{"compound": "tetragonal LiMgRbSe2", "space_group": "I-4m2", "method": "DFT-PBEsol", "calculated Eg [eV]": 2.46}
{"compound": "tetragonal ordered Hg0.5Zn0.5Se0.25Te0.75", "space_group": "P-4m2", "method": "PBEsol0", "calculated Eg [eV]": 1.26}
{"compound": "tetragonal CuSiV2", "space_group": "P4/mmm", "system": "keeping the V2CuAl lattice", "method": "DFT-PBEsol", "calculated Eg [eV]": 0.00}
{"compound": "In4Se3S", "space_group": "P63mc", "method": "DFT-HSE06", "calculated Eg [eV]": 1.28}
{"compound": "trigonal AsGa2N", "space_group": "P3m1", "system": "-1% biaxial strain parallel to (0001)", "method": "DFT-PBEsol", "calculated Eg [eV]": 0.00}
{"compound": "orthorhombic LiRb2S4Sb", "space_group": "Fddd", "method": "DFT-HSE06", "calculated Eg [eV]": 3.07}
{"compound": "PbBi7O8Cl8", "space_group": "P4mm", "method": "HSE06+D3", "calculated Eg [eV]": 1.29}
{"compound": "rhombohedral CaHMgP", "space_group": "R-3m", "system": "-1% biaxial strain parallel to (11-20)", "method": "DFT-r2SCAN", "calculated Eg [eV]": 1.61}
{"compound": "Cs2Ag2ZrS4", "space_group": "P42/mcm", "method": "DFT-HSE06", "calculated Eg [eV]": 3.08}
{"compound": "tetragonal Ga2MgN4Sn", "space_group": "I-42m", "method": "GW (G₀W₀@r2SCAN)", "calculated Eg [eV]": 2.62}
{"compound": "orthorhombic CoCu4Pd", "space_group": "Pmmm", "method": "DFT-PBEsol", "calculated Eg [eV]": 0.00}
{"compound": "rhombohedral Ba24Bi15NO64", "space_group": "R3m", "method": "DFT-r2SCAN", "calculated Eg [eV]": 0.95}
{"compound": "Hf15SiO32", "space_group": "P1", "method": "DFT-HSE06", "calculated Eg [eV]": 5.80}
{"compound": "monoclinic NbO5V", "space_group": "P2_1/m", "method": "HSE06+D3", "calculated Eg [eV]": 3.43}
{"compound": "trigonal CaS3Sn2", "space_group": "P-3m1", "method": "DD-r2SCANH", "calculated Eg [eV]": 1.03}
{"compound": "Ni5SiP", "space_group": "P4/mmm", "method": "DFT-r2SCAN", "calculated Eg [eV]": 0.00}
{"compound": "trigonal ordered In0.5Al0.5P", "space_group": "P3m1", "system": "under an applied pressure of 2 GPa", "method": "DD-r2SCANH", "calculated Eg [eV]": 2.29, "experiment": "In0.5Al0.5P (alloy, F-43m): smallest direct gap 2.69 eV (film, 5 K)"}
{"compound": "trigonal N3Sc2Y", "space_group": "P-3m1", "method": "DFT-HSE06", "calculated Eg [eV]": 0.91}
{"compound": "orthorhombic CHfNZr", "space_group": "Pmn2_1", "system": "keeping the HfMoCN lattice", "method": "BEEF-vdW", "calculated Eg [eV]": 0.00}
{"compound": "Si2CGe", "space_group": "P-4m2", "system": "at 2.5 GPa", "method": "DFT-HSE06", "calculated Eg [eV]": 0.00}
{"compound": "PuHBrCl", "space_group": "R3m", "method": "DFT-HSE06", "calculated Eg [eV]": 3.20}
{"compound": "MnTe2", "space_group": "P-3m1", "system": "sheet, 3 layers", "method": "DFT-HSE06", "calculated Eg [eV]": 0.00}
{"compound": "cubic AlCGaNY6", "space_group": "F-43m", "method": "DFT (LDA)", "calculated Eg [eV]": 0.00}
{"compound": "tetragonal ordered Ga0.75Al0.25Sb", "space_group": "I-42m", "method": "DFT-HSE06", "calculated Eg [eV]": 1.06}